Computed values

With PBE, we obtain for Ru2LaSi2 (space group #139) a formation energy of -0.86 eV atom⁻¹.
With LAK, we obtain for AgAuCu2Sn2 (space group P4/mmm) (2 + 2 superlattice) (remark: doubtful: it includes the strain energy of another functional's geometry) a formation energy of 0.13 eV atom⁻¹.
Calculations on VTaC2 (space group #164) with PBEsol yield a min. optical phonon freq. at Γ (imag. as negative) of 118.0 cm⁻¹, a basal-plane ρe-ph at 300 K of 38.79 uOhm cm, a c-axis electron-phonon resistivity at 300 K of 21.92 uOhm cm, an electron-phonon coupling constant λ of 0.558 and a mean free path of electrons at 300 K of 3.463 nm.
With RPBE, we obtain for the (001) surface of Ni2UAs2 (space group #129) an adsorption energy of atomic chlorine at the GGA-RPBE level of 0.01 eV.
With HSE06, we obtain for RbYSeO3Cl2 (space group #2) a theoretical minimum direct band gap of 6.03 eV.
With r2SCAN, we obtain for RbLiCrO4 (space group P31c) a formation energy of -2.16 eV atom⁻¹.
With r2SCAN, we obtain for Nb4Ag2O11 (space group #161) a magnetization M of 0.00 μB per atom.
Calculations on ZnNaP (space group #194) with r2SCAN yield a formation energy ΔEcp relative to the most competing phases of -104 meV atom⁻¹.
Calculations on Ga32In4N36 containing calcium as an impurity with VASP (PBE+U) yield a defect energy level relative to the valence band maximum of 0.6000 eV, an energy barrier for hole capture of 0.0179 eV, a log₁₀ of the hole capture rate constant of -5.64 cm³/s and a coefficient of radiative electron capture of 0.116 10⁻¹³ cm³/s.
Calculations on Pd3Ti4Mg (space group #123) with r2SCAN yield a shear modulus G of 41 GPa and a tensile modulus of 109 GPa.
With the Wannier-Mott model (on r²SCAN's masses and permittivity), we obtain for chalcopyrite GaCuTe2 an exciton Bohr radius (Wannier-Mott model) of 118.5 Å and an exciton binding energy Eb (Wannier–Mott model) of 0.005 eV.
With r2SCAN, we obtain for TaNF (space group #12) a formation energy of -1.91 eV atom⁻¹.
With PBE, we obtain for SrZn5 (space group P6/mmm) an average volume per atom of 17.8 Å3/atom. Experiment gives SrZn5 (Pnma) a volume of 19.59 Å³/atom (diffraction).
With GFN1-xTB (tight binding), we obtain for 2H-WSe2 (space group P63/mmc) (+1% biaxial strain in the (0001) plane) a theoretical band gap of 1.36 eV. Measurements on unstrained WSe2 (2H, P63/mmc) find a band gap of 1.2 eV (bulk, indirect).
Calculations on ThRaTe4 (space group #4) (gap: G0W0, wavelength: 1064, thickness: 500) with r²SCAN+rVV10 with independent particles and G0W0's gap, where absorption reaches 1 per μm (remark: by direct transitions alone, 0.63 eV above the indirect gap) yield a threshold energy hν for an absorption coefficient of 1 per micron of 1.36 eV.
With PBE, we obtain for LiRh2B2 (space group Fddd) a magnetization M of 0.00 μB per atom.
Calculations on W2TaKO9 (space group #8) with r2SCAN (remark: without LO-TO splitting) yield a highest-frequency Γ mode without LO–TO splitting of 994 cm⁻¹.
Calculations on a two-dimensional (2D) nanosheet of ordered Zr0.75Ti0.25Se2 (space group #25) (2 layers) with PBE+D3(BJ) yield a cleavage energy of 0.44 J m-2.
Calculations on Ir3Si (space group #140) with r2SCAN yield a density ρ of 18.31 g/cc, a formation energy ΔEcp relative to the most competing phases of 29 meV atom⁻¹, a cohesion energy of 6.91 eV atom⁻¹ and a N(EF) of 0.58 per eV per atom. As measured, Ir3Si (I4/mcm) has a density of 18.511 g/cm³ (X-ray).
With LDA, we obtain for NbKO2 (space group #194) a hole effective mass (harmonic mean over directions) of 0.488 m0, a GH of 106.3 GPa, an isotropic Young's modulus in the Voigt–Reuss–Hill (VRH) scheme of 263.5 GPa, an elastic stiffness constant C11 of 348.8 GPa and an elastic stiffness constant C12 of 117.4 GPa.
With r²SCAN+rVV10, we obtain for K2LiScH6 (space group Fm-3m) a formation energy of -0.41 eV atom⁻¹.
With PET-MAD-S 1.6 (machine-learned potential), we obtain for AlInSc2N4 (space group #160) an elastic stiffness constant C44 of 131.0 GPa, a ν_VRH of 0.230, an aggregate compressional wave velocity VP of 8.530 km/s, a transverse wave speed cT in a polycrystalline solid of 5.050 km/s and a θD from the mean sound velocity of 752.6 K.
With HSE06, we obtain for SnBaRb2Po4 (space group #121) a theoretical minimum direct band gap of 1.27 eV and a theoretical SOC-corrected band gap of 0.80 eV.
Calculations on ZrYSb (space group #139) with r²SCAN+rVV10 yield a maximum local magnetic moment of 0.08 μ_B, a Js of 0.05 T, an abs((N_↑ − N_↓)/(N_↑ + N_↓)) at EF of 21 % and an energy of the lowest non-ferromagnetic order relative to the ferromagnetic state of 3 meV per magnetic atom.